Reported measurements

compound	unit cell volume (measured)
PrNiO3 (Pnma, 20 atoms per cell, diffraction)	221.9 Å³, or 11.09 Å³ per atom
C7H4F8IN (P-1, Z = 2, 90 K, diffraction)	532.1 Å³, or 12.67 Å³ per atom
BiFeO3 (rhombohedral, R3c, hexagonal axes, 30 atoms per cell, ceramic, X-ray diffraction)	370.6 Å³, or 12.35 Å³ per atom
Mg2SiO4 (Pnma, 28 atoms per cell, diffraction)	290.3 Å³, or 10.37 Å³ per atom
Ni4Mo (I4/m, Z = 2, diffraction)	116.6 Å³, or 11.66 Å³ per atom
NiH12C6N4Cl2O2 (Pbca, Z = 4, 293 K, diffraction)	1126 Å³, or 10.43 Å³ per atom
ZrCr2 (MgCu2 type, Fd-3m, Z = 8)	372.2 Å³, or 15.51 Å³ per atom
Yb9Zn4Bi9 (Pbam, 44 atoms per cell, 293 K, diffraction)	1285 Å³, or 29.20 Å³ per atom